compound & space group & system & experiment & method & remark & result \\
\hline
BaSr2MgSi2O8 & P-3m1, #164 & point defect V_Mg, optimal growth conditions for forming the defect & - & r2SCAN with HSE06 band edges & - & formation energy in the +2 charge state with the Fermi level at the valence band maximum 2.99 eV; formation energy in the -1 charge state with the Fermi level at the valence band maximum 5.01 eV; formation energy in the -2 charge state with the Fermi level at the valence band maximum 6.33 eV \\
ordered In0.125Ga0.75Al0.125 & P4/mmm, #123 & - & - & DFT-r2SCAN & - & shortest Ga–Al bond length 2.83 Å; shortest Ga–Ga bond length 2.83 Å; shortest In–Ga bond length 2.83 Å \\
SrAg2In & Pnma, #62 & - & - & DFT-r2SCAN & - & E_f -0.3 eV per atom \\
BaIrCuGa2 & P4/mmm, #123 & - & - & DFT-r2SCAN & - & absorptive part of the interband relative permittivity at 0.5 eV 3.1; absorptive part of the interband relative permittivity at 0.75 eV 2.2; absorptive part of the interband relative permittivity at 1 eV 1.9; absorptive part of the interband relative permittivity at 1.25 eV 2.5; absorptive part of the interband relative permittivity at 1.5 eV 5.6; absorptive part of the interband relative permittivity at 2 eV 10 \\
K3H2Br3 & C2/m, #12 & - & - & r2SCAN+rVV10 & - & hull distance 40 meV atom⁻¹; E_coh per atom 2.93 eV per atom; density 2.41 g cm⁻³ \\
Fd-3m YIr2(111) on P63/mmc InSe(0001) & - & - & - & r2SCAN+rVV10 with HSE06 band edges & this method failed a lab check: a barrier's change between two metals on one substrate & barrier height Φ_Bn 0.52 eV; barrier height Φ_Bp 0.60 eV \\
CaCo2F6 & P-31m, #162 & T/K = 300 & - & r2SCAN+U & - & median MFP of heat-carrying phonons 18 nm; median group velocity of heat-carrying phonons 2.6 km s⁻¹; median lifetime of heat-carrying phonons 6.0 ps \\
InGaAlSb3 & Imm2 & Si on Al's site & - & DFT-HSE06 & - & (+/0) level relative to the valence band maximum 0.95 eV; (+/0) level's depth below the conduction band minimum 0.00 eV \\
LaCo2As2 & I4/mmm, #139 & - & net moment = 0.176 μB/atom (with 1.98 Co atoms per formula unit, at 10 K, from the magnetisation in a field, on a polycrystal) & DFT-r2SCAN & - & total magnetic moment per atom 0.4 μ_B/atom \\
ordered Ba0.5Sr0.5CaGe & Pmn2_1, #31 & - & - & DFT-PBEsol & - & Debye temperature from elastic wave velocities 240.8 K \\
calcium metagermanate wollastonite & P-1, #2 & point defect Cl_O, 2i site at (0.23, 0.64, 0.54) & - & r2SCAN with HSE06 band edges & - & ZPL for capture of a valence-band hole (initial charge state -1) 3.47 eV \\
CaSn2Bi2 & R-3m, #166 & - & - & DFT (LDA) & - & E_f -0.3 eV per atom \\